Simulation summary

the barium tin oxide Ba$_{2}$Sn$_{3}$O$_{8}$ [C2/m] was studied in r²SCAN, where its C44 equals 48.7 GPa, its C55 equals 52.1 GPa, its C66 equals 16.1 GPa, its C15 equals 1.5 GPa, its C25 equals -2.0 GPa and its C35 equals -13.7 GPa.

the lithium indium rhodium oxide Li$_{3}$In$_{3}$RhO$_{8}$ [R$\bar{3}$m] was studied in r²SCAN, where its T$_{C}$ equals 8.6 K, its mean-field transition temperature T$_{MF}$ equals 11 K, its Curie–Weiss temperature equals 11 K, its magnon band width equals 7.8 meV, its spin-wave stiffness coefficient equals 35 meV Å² and its A$_{ex}$ equals 0.08 pJ/m.

the zirconium platinum antimonide Zr$_{3}$Pt$_{4}$Sb$_{4}$ [I$\bar{4}$2m] was studied in r²SCAN+SOC, where its spin splitting of the valence band equals 0.00 meV, its valence-band spin-splitting constant equals 0.10 eV Å, its spin splitting of the conduction band equals 23 meV and its coefficient α of the linear-in-k spin splitting in the conduction band equals 0.41 eV Å.

Within r²SCAN+rVV10, In2Se3 [R-3c] (at 600 K) is found to have a frequency at 50% cumulative lattice thermal conductivity of 36 cm⁻¹ and a frequency at 90% cumulative lattice thermal conductivity of 108 cm⁻¹.

Within r²SCAN, CuCoPtS4 [Imma] (at 600 K) is found to have a cubic-to-harmonic force ratio in percent at classical thermal displacements of 20, a percentage contribution of four-phonon processes to the scattering of heat-carrying phonons of 11 and a coherence contribution to lattice thermal conductivity in percent of 2.

Within r²SCAN, ZnAlON [Pmc2$_{1}$] (remark: signs depend on the cell's orientation) is found to have an ionic contribution to the Pockels coefficient r$_{33}$ of 1.39 pm/V, an ionic contribution to the Pockels coefficient r$_{42}$ of -0.59 pm/V, an ionic contribution to the Pockels coefficient r$_{23}$ of -0.54 pm/V, an ionic contribution to the Pockels coefficient r$_{13}$ of -0.37 pm/V and an ionic contribution to the Pockels coefficient r$_{51}$ of -0.06 pm/V.

Within r²SCAN+rVV10, a-SiCaON (35.7 at.% Si, 6.8 at.% Ca, 16.1 at.% O and 41.4 at.% N) (remark: a learned potential made the glass) is found to have a density (d) of 2.879 g/cm³, an E of 166.007 GPa, a mean cation coordination number of 4.337, a bond length averaged over all bonds of 1.898 Å and an energy of formation from the elements of -1.641 eV per atom.

Fddd RuGa2(001) on P21/c BaO2H2(10-1) was studied in r²SCAN+rVV10 with HSE06 band edges, where its valence band discontinuity ΔE$_{v}$ (positive if higher in RuGa$_{2}$) equals 4.04 eV and its conduction band discontinuity ΔE$_{c}$ (positive if higher in RuGa$_{2}$) equals -1.84 eV.

Within r²SCAN+rVV10, the cadmium indium selenide CdIn$_{2}$Se$_{4}$ [P$\bar{4}$2m] (calculated at 600 K) is found to have a lattice thermal conductivity κ$_{L}$ in the a direction of 2.1 W/m-K, a lattice contribution to the b-axis thermal conductivity of 2.1 W/m-K and a lattice thermal conductivity along [001] of 1.4 W/m-K.

Within r²SCAN+rVV10, C$_{8}$H$_{4}$ClNO$_{2}$Te [P2$_{1}$/c] is found to have a volume of 12 A^3/atom.

Within r²SCAN, the tantalum chromium boride Ta$_{2}$Cr$_{3}$B$_{4}$ [P2$_{1}$/c] is found to have a C46 of 2.7 GPa.

Within TPSS, α-HgS (at 0.5 gigapascals) is found to have a m$_{h}$* (harmonic average over directions) of 0.870 mₑ.

Within r²SCAN+rVV10, against HSE06's band edges, interstitial H in CdZn3Te4 [I-42m] is found to have a position of the defect's donor level below E$_{CBM}$ of 1.07 eV, an acceptor ionization energy of 1.00 eV, a deepest defect energy level (above the VBM or below the CBM, whichever is closer) of 1.00 eV and a formation energy of interstitial H⁺ with the Fermi level at the valence band maximum of 1.23 eV.

uraninite (UO$_{2}$) was studied in PBE0, where its calculated minimum vertical gap between the valence and conduction bands equals 3.25 eV. Experimentally, UO2 (Fm-3m) has a band gap of 2.0 eV (fluorite).

Within r²SCAN, the (201) surface of orthorhombic FeSi$_{2}$ (spin-restricted) is found to have a surface energy γ of 2.3 J/m2.

Within LDA, Zr$_{3}$Al$_{3}$Si$_{2}$C$_{4}$ [P$\bar{3}$m1] is found to have a calculated bandgap of 0.0 eV.

The (213) surface of Cu$_{3}$AsTe$_{4}$ [I$\bar{4}$2m] was studied in r²SCAN, where its surface energy γ equals 0.3 J/m2.

Within r²SCAN, Sc$_{3}$Co$_{2}$Pt intermetallic [P4/mmm] is found to have a Fermi-level DOS projected onto Sc 3d orbitals (per eV per Sc atom) of 0.32, a Fermi-level DOS projected onto Co 3d orbitals (per eV per Co atom) of 0.12 and a Fermi-level DOS projected onto Pt 5d orbitals (per eV per Pt atom) of 0.13.

Within r²SCAN+SOC, FeNiPdPt intermetallic [I$\bar{4}$m2] is found to have a total spin magnetisation (μ₀M_spin) of 1.06 T.

Within DD-RSH-CAM, a Cl monovacancy in AgBiSCl$_{2}$ [Cmcm] (remark: further charges may be stable) is found to have a (+1/-1) transition level above the valence band of 2.26 eV and a (+1/-1) transition level below the conduction band of 0.26 eV.

BiPtSe [P213] was studied in r²SCAN, where its C11 equals 157 GPa, its C12 equals 72.5 GPa and its C44 equals 31.7 GPa.

Within r²SCAN, the lanthanum palladium antimonide LaPd$_{6}$Sb$_{4}$ [P$\bar{6}$m2] is found to have a number of 5d electrons per lanthanum atom in filled states of 2.3, a normalized first moment of the occupied La 5d projected density of states about E$_{F}$ of -2.71 eV, a number of 4f electrons per lanthanum atom in filled states of 0.2, a normalized first moment of the occupied La 4f projected density of states about E$_{F}$ of -2.08 eV, a number of 4d electrons per palladium atom in filled states of 9.4 and a normalized first moment of the occupied Pd 4d projected density of states about E$_{F}$ of -3.40 eV.

Within r²SCAN, Ba$_{3}$Pb$_{3}$Ti$_{5}$GeO$_{18}$ [Cm] is found to have a shear modulus G of 52 GPa and an E of 127 GPa.

Within r²SCAN+rVV10, a film of copper(111) on C-terminated tungsten carbide-type molybdenum monocarbide (0001) is found to have a W$_{sep}$ of 4.50 J/m2, an effective work of adhesion min(W$_{sep}$, 2γ_metal) of 3.71 J/m2, a contact angle of 0 ° and a vertical distance across the interface of 1.48 Å.

Ca2TaPt3Ge4 [P-4m2] was studied in r²SCAN, where its shear modulus G equals 31.0 GPa, its E equals 85.5 GPa, its ν equals 0.38, its theoretical density equals 9.90 g/cm³ and its bulk modulus (K) equals 120 GPa.

Within r²SCAN+rVV10, ordered Cs$_{0.5}$Li$_{0.5}$Cl [C2/c] is found to have a principal component of the electric field gradient at the cesium site of 4.96 ×10²¹ V/m², an EFG asymmetry parameter η at the Cs site of 0.78, an unsigned quadrupole coupling constant (QCC) of Cs of 0.412 MHz, a highest zero-field quadrupole resonance frequency of the Cs nuclei of 0.082 MHz, a principal component of the electric field gradient at the lithium site of 0.032 ×10²¹ V/m² and an EFG asymmetry parameter η at the Li site of 0.93.

Within r²SCAN, a Fe interstitial defect in niobium ruthenium boride Nb$_{2}$RuB$_{2}$ [P4/mnc] (remark: with one B atom pushed out of its site) is found to have a V(host + one Fe atom) − V(host) of 15.1 Å^3.

Within r²SCAN, PbSbO(PO$_{4}$) [P$\bar{1}$] is found to have an energy above the hull (EAH) of 1 meV/atom, a cohesion energy of 4.79 eV per atom, a theoretical density of 6.11 g/cm³ and a formation enthalpy with spin-orbit coupling of -1.869 eV per atom.

Nb6CrGa [Pm-3] was studied in r²SCAN, where its shear modulus G equals 84.8 GPa, its E equals 218 GPa, its ν equals 0.28, its theoretical density equals 8.22 g/cm³, its bulk modulus (K) equals 168 GPa and its elastic anisotropy index Aᵁ equals 0.23.

Within r²SCAN+rVV10, Y$_{4}$GeTe$_{3}$ [Cmmm] is found to have a L* of 62, a CIELAB a* of -3, a b* of 5 and a chroma C* of 6.

MoPd$_{3}$Pt$_{4}$ intermetallic [I4/mmm] was studied in r²SCAN, where its average interband dielectric loss factor ε″ over the 800–2500 nm band equals 85.

Within r²SCAN, Ti$_{6}$PtAu intermetallic [Pm$\bar{3}$] is found to have a shear modulus G of 73.8 GPa, an E of 191 GPa, a ν of 0.29, a theoretical density of 8.71 g/cm³, a bulk modulus (K) of 153 GPa and an elastic anisotropy index Aᵁ of 0.12.